Computed values

According to r2SCAN, hexagonal Y2O2S (P-3m1) has an electron–LO-phonon coupling constant αe of 1.71, an Eb (electron polaron) of 106 meV, a polaron mass for electrons of 0.95 m_e, an αh of 2.43 and a binding energy E_pol of a hole polaron of 153 meV. At the vdW-DF2 level, cubic Cd4As2I3 (Pa-3, no. 205) shows a volume per atom of 35.8 Å3/atom. In experiments on it, the volume is 30.46 Å³/atom (diffraction). According to r2SCAN, monoclinic Ga2Pd4Sr3 (C2/m, no. 12) has a width of the photon-energy range with hyperbolic dispersion of 0.00 eV and an interband ε2 averaged over 800–2500 nm of 33. According to revPBE, CrCl3 (C2/m) (remark: it relaxed far from the starting structure) has a ΔHf of -1.12 eV per atom. Measurements on it find a formation enthalpy of -570.3 kJ/mol (monoclinic, 298 K). According to r2SCAN, trigonal Cu2YP2 (P-3m1, no. 164) has a K0 of 111 GPa. According to r2SCAN+rVV10, amorphous Bi2O3-TiO2-TeO2 (molar ratio 20.5:8.4:71.1) (remark: a learned potential made the glass; this method failed its lab check; its conductivities tend to be low) has a vibrational thermal conductivity at 600 K in the Allen–Feldman model of 0.557 W/(m K). At the PBEsol level, monoclinic HgMgS2 (Cm, no. 8) shows a lowest zone-centre optic mode frequency (negative when imaginary) of 25.70 cm⁻¹. At the r2SCAN+rVV10 level, monoclinic In2SiTe5 (C2, no. 5) shows a net spin moment of 0.00 μB per atom.